Simulation summary

At the r2SCAN+U level, MgTiTeO6 in P42nm shows a net magnetic moment of 0.00 μB per atom. At the r2SCAN level, a (11-20)-oriented surface of IrRhNi2Al4 in R-3m (4.2 Å thick film) shows a mean distance to the nearest neighbour of 2.492 Å, a distance between the film's outermost nuclei of 2.137 Å and a shortest distance between two atoms of 2.483 Å. According to PBEsol, Mg2VAs3 in Cmc21 has a volume of 24.6 Å³ per atom. According to PBEsol, a (130)-oriented surface of Zr4SiN2 in Cmcm has a surface energy of 1.73 J/m². At the r2SCAN level, Al2AsBi in C222 shows a lowest optical phonon at the zone centre (negative if imaginary) of 54.94 cm⁻¹, a mean lattice thermal conductivity at 300 K of 16.93 W/(m K) and a mean lattice thermal conductivity at 300 K with a single isotope of each element of 16.93 W/(m K). At the r2SCAN+D3(BJ) level, orthorhombic Sb2S3 (+1% uniaxial strain parallel to [001]) shows an energy relative to the unstrained cell of 0.278 meV/atom and a uniaxial stress, positive in tension of 0.351 GPa. According to r2SCAN, Pt2AgSn in P4/mmm has an interband ε2 (0.5 eV) of 23, an interband ε2 (0.75 eV) of 21, an interband ε2 (1 eV) of 8.7, an interband ε2 (1.25 eV) of 11, an interband ε2 (1.5 eV) of 16 and an interband ε2 (2 eV) of 19. According to r2SCAN+rVV10 shifted to the HSE06 gap, C15H12N6OPbS2 in P-1 has an onset of direct absorption at 1 per μm of 3.28 eV, a computed onset above band gap of 0.06 eV, an onset of direct absorption at 10 per μm of 3.94 eV, a direct absorption at 589 nm of 0.00 per μm and an efficiency of an ideal solar cell 0.5 μm thick by direct absorption of 2.3 %. According to r2SCAN, TaPt5 in Cmmm has a permittivity at 633 nm (ε1) of 5.8 and a permittivity at 633 nm (ε2) of 38. At the r2SCAN + SOC level, KCaBO3 in P63/mmc shows a valence spin splitting of 0.00 meV, a valence spin splitting coefficient α of 0.00 eV Å, a conduction spin splitting of 0.00 meV and a conduction spin splitting coefficient α of 0.00 eV Å. At the PET-OMat-S (machine-learned potential) level, MnFe3 in Pmma (+3% uniaxial strain parallel to [100]) shows an energy relative to the unstrained cell of 6.586 meV/atom and a uniaxial stress, positive in tension of 6.264 GPa. At the r2SCAN level, titanium-site zirconium (next to 12 Mn and 4 Ti) in Ti3Mn8Ga in P3m1 (site fraction 1/9) shows a substitution energy of 0.53 eV. According to EV93, InGa3Al4N8 in P3m1 (uniaxial strain ∥ [0001]: +2.25%, transverse dimensions constant) has a computed smallest direct gap of 1.465 eV. According to SevenNet-0 (machine-learned potential), Nb2FeCoNi2GaAl in Pmm2 has a volume of 13.3 Å³ per atom. At the HSE06 + SOC level, holes in Rb2CrO4 in Pnma (remark: The holes are so heavy that they may hop rather than move in bands, which the calculation assumes) shows a highest power factor over relaxation time (300 K) of 7.7 ×10¹⁰ W/(m K² s). At the r2SCAN level, CsKSe in P4/nmm shows a formation energy of -1.30 eV per atom. At the r2SCAN level, ScAuZn2 in Fm-3m shows a unscreened plasma energy of free electrons of 4.74 eV, a lowest plasmon of 12.93 eV, a plasmonic quality −ε1/ε2 at 633 nm of 0.01, a sunlight absorbed by an opaque piece of 48 %, a daylight through a 10 nm film of 31 % and a mean interband ε2 from 800 to 2500 nm of 14. At the r2SCAN level, MgZnBe2Te4 in I-4 shows a volume of 26.6 Å³ per atom. At the RPBE level, a (10-12)-oriented surface of Zr2Co3Ga in P63/mmc shows an adsorption energy of CO by RPBE of -2.17 eV. At the HSE06 + SOC level, PdTeI2 in P-1 shows a undoped Seebeck coefficient (best conducting, 300 K) of -469 μV/K, a undoped Seebeck coefficient (best conducting, 600 K) of -257 μV/K and a undoped Seebeck coefficient (best conducting, 900 K) of -187 μV/K. According to r2SCAN+U, YCoTeO6 in P-31c has a strongest infrared line of 511 cm-1, a strongest infrared line's intensity of 2566 km/mol, a total infrared intensity of 6072 km/mol and a highest polar longitudinal frequency of 747 cm-1. According to r2SCAN, ZrPtGa in P63/mmc (-0.75% uniaxial strain parallel to [11-20]) has a lattice constant c of 6.025 Å, a density of 11.50 g/cm³, a mean distance to the nearest neighbour of 2.694 Å, a shortest distance from Pt to its first shell of neighbours of 2.559 Å, a longest distance from Pt to its first shell of neighbours of 2.571 Å and a mean transverse strain of 0.277 %. At the r2SCAN+rVV10 with HSE06 band edges level, a Pt(110) contact to single-layer ZrS3 (remark: the sheet didn't stay whole; this method failed a lab check: a barrier's change between two contacts, against spectra) shows an electron barrier of 0.380 eV and a hole barrier of 1.64 eV. At the HSE06 level, a (100)-oriented surface of H2V2O5 in C2/m (17.9 Å thick film) (remark: doubtful: the result may owe much to the strain of another method's geometry) shows a computed band gap of 0.00 eV. In experiments on H2V2O5 (C2/m), the optical gap is 1.2 eV (nanostructure, absorption onset from reflectance). According to r2SCAN, Fe12As5 in R32 has a nearest neighbours (Fe–As) of 2.34 Å and a nearest neighbours (Fe–Fe) of 2.45 Å. According to r2SCAN + SOC, MnFeBr6 in C2/c has a magnetic anisotropy constant of 0.56 MJ/m³ and a magnetic anisotropy energy of 0.39 meV per magnetic atom. At the r2SCAN+rVV10 level, LaCrTe3 in Pnma shows a quadrupole coupling size (Cr) of 2.82 MHz and a highest NQR line (Cr) of 1.57 MHz. At the r2SCAN+rVV10 level, AgZn2Te3 in Cc shows an elastic constant (C11) of 72.4 GPa, an elastic constant (C12) of 44.3 GPa, an elastic constant (C13) of 38.3 GPa, an elastic constant (C22) of 74.1 GPa, an elastic constant (C23) of 36.4 GPa and an elastic constant (C33) of 73.6 GPa. According to r2SCAN, NbVGe4 in C2/m has an elastic constant (C44) of 156 GPa, an elastic constant (C55) of 126 GPa, an elastic constant (C66) of 152 GPa, an elastic constant (C15) of -14.4 GPa, an elastic constant (C25) of -16.5 GPa and an elastic constant (C35) of 39.6 GPa. According to r2SCAN, the 121Sb Mössbauer spectrum of Zr12Al3Sb in Pmmm has an isomer shift against InSb (Sb) of 2.47 mm/s, a quadrupole coupling (Sb) of -0.56 mm/s, a field gradient Vzz (Sb) of 1.29 ×10²¹ V/m² and a field gradient's asymmetry (Sb) of 0.25. According to r2SCAN, YPdAl in Pnma has an electron phonon coupling lambda of 0.37, a three lowest branches share of lambda of 28 %, a superconducting temperature of 0.13 K, a superconducting temperature anisotropic of 0.15 K, a superconducting temperature by McMillan's formula of 0.15 K and a superconducting temperature by Allen and Dynes formula of 0.15 K. According to HSE06 + SOC, n-type carriers in trigonal Ge2Sb2Te5 has a Seebeck coefficient at 600 K (doping 1e+19 per cm³) of -266 μV/K.